DFT results

formula, symmetry, case, measured, theory, result
Ca4PdN2, Cmcm, P on N's site, -, r²SCAN with HSE06 band edges, no. of unpaired e⁻ (charge +1) 1; no. of unpaired e⁻ (charge 0) 0.00
Ga3AlN2P2, No. 8, +1.5% uniaxial strain parallel to [010], -, B1WC, computed band gap 1.0 eV
Cu15Ga, No. 123, -, -, r2SCAN, density of states at the Fermi level 0.31 per eV per atom
HgTe, No. 216, external pressure of 4 GPa, "HgTe (F-43m) at ambient pressure: band gap 0 eV (a semimetal, at an unstated temperature)", HSE06, computed minimum vertical band gap 0.156 eV
Ba2ZrS2Te2, No. 139, -, -, PET-OMat-S (machine-learned potential), V/N 32 Å^3/atom
MgIn, No. 12, -, -, r2SCAN, density of states at the Fermi level 0.37 per eV per atom
TiCoRhIn, No. 216, -, -, r2SCAN, V/N 15 Å^3/atom
Heusler Co2TiAl, No. 225, -, -, r2SCAN, B_0 173 GPa
Pd5Au4, No. 12, -, -, PET-OMAD-S (machine-learned potential), V/N 16 Å^3/atom
Ca3SnSi2O9, No. 14, -, -, r2SCAN, C11 220 GPa; C12 81.9 GPa; C13 73.0 GPa; C22 190 GPa; C23 76.8 GPa; C33 198 GPa
Sr6Ga2RuO12, No. 12, -, -, r2SCAN, vibrational Helmholtz free energy at 50 K 53 meV atom⁻¹; vibrational Helmholtz free energy at 100 K 51 meV atom⁻¹; vibrational Helmholtz free energy at 200 K 39 meV atom⁻¹; vibrational Helmholtz free energy at 298 K 19 meV atom⁻¹; vibrational Helmholtz free energy at 600 K -82 meV atom⁻¹; vibrational Helmholtz free energy at 1000 K -274 meV atom⁻¹
Al2Mo3O12, Pbcn, "Mo 3d core level, reference: molybdenum, in space group 229", -, r2SCAN, binding energy below the valence band edge 230.01 eV; XPS chemical shift 2.11 eV; core-level binding energy shift due to initial-state effects -0.15 eV; core-hole screening contribution to the binding energy shift 2.26 eV